TaPt6Pb in Cmmm, P4/mmm order / HSE06 / computed band gap 0.00 eV
rhombohedral HfSn₂S₃Se₃ in R3, sheet, 3 monolayers / HSE06+D3 / computed band gap 0.96 eV
hexagonal Sc₃AuGa₃Ge₂ in P6̄2m / HSE12s / computed band gap 0.00 eV
tetragonal Ce₂WN₄ in I4/mmm / r2SCAN / computed band gap 0.00 eV
triclinic SrHfSe₃ in P1̄, constrained to the BaHfSe₃ lattice / HSE06 / computed band gap 1.27 eV
monoclinic RbNaCeS₃ in P2₁/m / HSE06 / computed band gap 2.21 eV
cubic Ni₂Sn in Fd3̄m / LDA / computed band gap 0.00 eV
Ce2Mn2C3 in C2/m / r2SCAN / computed band gap 0.00 eV
Cs2Cd2PBi in P4mm / r2SCAN (remark: doubtful: the gap is so narrow that the bands may be crossed or inverted) / computed band gap 0.02 eV
PdF2-type NiF₂ in Pa3̄, moments aligned in the same direction / r2SCAN+rVV10 / computed band gap 2.73 eV [measured: NiF2 (P42/mnm): band gap 9.0 eV]
tetragonal FePt₅Ag₂ in I4/mmm / HSE06 / computed band gap 0.00 eV
monoclinic La₃Ti₃O₈Se₂ in P2₁/m / HSE06 / computed band gap 1.75 eV
trigonal TlFeF₆ in P3̄1c / HSE06 / computed band gap 4.50 eV
α-Sm2S3 in Pnma / r2SCAN (remark: 4f levels left out) / computed band gap 1.07 eV [measured: band gap 1.71 eV (orthorhombic)]
trigonal NbGeC₂ in P3m1, constrained to the NbSiC₂ lattice / vdW-DF-cx / computed band gap 0.00 eV
Pb3RuO7 in Cmmm / HSE06 / computed band gap 0.00 eV
Ag2Cu4Au3Sn3 in P3m1 / r2SCAN / computed band gap 0.00 eV
NaBiCdO4 in Imma / HSE06 / computed band gap 1.88 eV
rhombohedral K₄LiPa₃S₈ in R3̄m / r2SCAN+rVV10 / computed band gap 0.00 eV
TaWTe4 in Pmn21 / r2SCAN+D4 / computed band gap 0.00 eV
HfNbSi2 in Pmc21 / r2SCAN / computed band gap 0.00 eV
orthorhombic Ga₄NP₂As in Pmm2, constrained to the Al₄NP₂As lattice / r2SCAN0 / computed band gap 2.00 eV
tetragonal Li₂EuGeS₄ in I4̄2m / HSE06+D3 / computed band gap 2.00 eV [measured: band gap 2.54 eV]
orthorhombic Ag₂TiGeO₅ in Cmc2₁ / HSE06 / computed band gap 2.47 eV
orthorhombic Y₂HfO₅ in Cmcm, (001) plane strained biaxially by +2.4% / PBEsol / computed band gap 4.01 eV
monoclinic TaTiC in Cm, constrained to the TaVC lattice / HISS / computed band gap 0.00 eV
chalcopyrite MgGeSb₂ / HSE06 / computed band gap 0.99 eV
orthorhombic In₂AlBAs₄ in Amm2, P = 4 GPa / optB88-vdW / computed band gap 0.00 eV
rhombohedral RbGeH₃ in R3m / HLE17 / computed band gap 2.79 eV
monoclinic Cs₃Sc₂NpSe₆ in C2/m / HSE06 / computed band gap 1.71 eV
tetragonal ordered Cs₁.₅Rb₀.₅Te in P4̄m2, (001)-plane biaxial strain: +1.5%, cell clamped out of plane / LDA / computed band gap 1.63 eV
trigonal Ba₃Sr₂Nb₄O₁₅ in P3m1 / LDA / computed band gap 2.75 eV